Q: What does r²SCAN+rVV10 give for triclinic C₆H₁₄N₄O₆Zn in P1̄?
A: The theoretical E_gap is 5.4 eV.

Task: estimate the HSE06 result for tetragonal CoPt₂Pd in P4/mmm.
Answer: stiffness matrix element C13 163.9 GPa, stiffness matrix element C33 272.4 GPa, stiffness matrix element C44 90.12 GPa, largest atomic spin magnetic moment 2.471 Bohr magnetons, isotropic Poisson ratio (VRH) 0.335 and v_L (polycrystal) 4.381 km s⁻¹

Q: What does G0W0 from r²SCAN, with spin-orbit coupling where it matters, averaged at 300 K, over all directions give for 2H-LiNbSe2 in P63/mmc?
A: The mean effective mass of conduction electrons from one-shot GW is 0.58 mₑ.

Task: estimate the PET-OMat-S (machine-learned potential) result for orthorhombic NiAlGa in Amm2.
Answer: softest optical mode frequency at q = 0 (negative if unstable) 84.66 cm⁻¹

Task: estimate the DD-RSH-CAM result for triclinic NCl in P1̄.
Answer: theoretical direct gap E_g,dir 7.499 eV

Q: What does HSE06 give for a Ni_Cu center in tetragonal Cu₂BeSiSe₄ in I4̄2m?
A: The charge-state transition level (+1/0) referenced to the VBM is 0.13 eV and the charge-state transition level (+1/0) under the CBM is 1.57 eV.

Task: estimate the HSE06 result for Mg(ClO4)2 in P21/c.
Answer: theoretical E_gap 7.9 eV

Task: estimate the r2SCAN result for Ba6Ag2S in P21/c.
Answer: energy above the convex hull 43 meV per atom, crystal binding energy relative to isolated atoms 2.94 eV per atom and volumetric mass density 4.31 g/cm^3

Q: What does r²SCAN+rVV10 give for triclinic CsSb₂S₄ in P1̄?
A: The electric field gradient V_zz at Cs is -4.90 ×10²¹ V/m², the η_Q(Cs) is 0.33, the Cs quadrupolar coupling constant C_Q (absolute value) is 0.407 MHz and the highest nuclear quadrupole resonance frequency of cesium is 0.086 MHz.

Q: What does r²SCAN+rVV10 with HSE06 band edges give for a film of I4/mmm Ca₄P₂O(001) on Fm3̄m CaF₂(111)?
A: The valence-band edge of Ca₄P₂O above that of CaF₂ is 5.84 eV and the conduction-band edge of Ca₄P₂O above that of CaF₂ is -1.62 eV.

Task: estimate the r²SCAN with HSE06 band edges result for a Sb_Rh center in orthorhombic Ba₄RhSbO₈ in Cmmm (in the growth that favours it most) (remark: further charges may be stable).
Answer: E_form (E_F at midgap) -0.46 eV

Q: What does r²SCAN + spin-orbit coupling give for monoclinic C₁₂H₁₈N₄ in P2₁/c?
A: The spin splitting of the valence band is 0.00 meV, the valence-band spin-splitting coefficient α is 0.00 eV Å, the conduction-band spin splitting is 0.00 meV and the spin-splitting parameter α of the conduction band is 0.00 eV Å.

When PbCO3 (Pnma) is measured, a = 5.182, b = 8.495, c = 6.144 Å (aragonite type, single crystal, 300 K, Pmcn setting, single-crystal XRD, on the paper's own axes).
Q: What does r²SCANh give for cerussite (lead carbonate) in Pnma?
A: The a is 6.094 Å, the b lattice parameter is 5.178 Å and the cell parameter along the c axis is 8.512 Å.

Q: What does r²SCAN+D4 give for tetragonal Mg₅Se₂Te₃ in I4̄m2 (remark: doubtful)?
A: The directional harmonic mean hole mass ⟨1/m_h*⟩⁻¹ is 0.586 mₑ.

Q: What does r2SCAN give for monoclinic Ca₂Mg₃Ir₂Ga in Cm?
A: The volume-normalized absorption cross section of a small nanosphere in water (400–700 nm) is 20 μm²/μm³ and the volume-normalized absorption cross section of a small nanosphere in water (700–1350 nm) is 6.6 μm²/μm³.

Task: estimate the SCAN+rVV10 result for monoclinic SnMoS₂Se₂ in Pm (at 4 GPa) (remark: doubtful: the average over energy may be far from the value at the Fermi level itself, and can even change the other way).
Answer: near-Fermi-level density of states (DOS, window half-width ≈ 0.2 eV) 0.326 states/eV per atom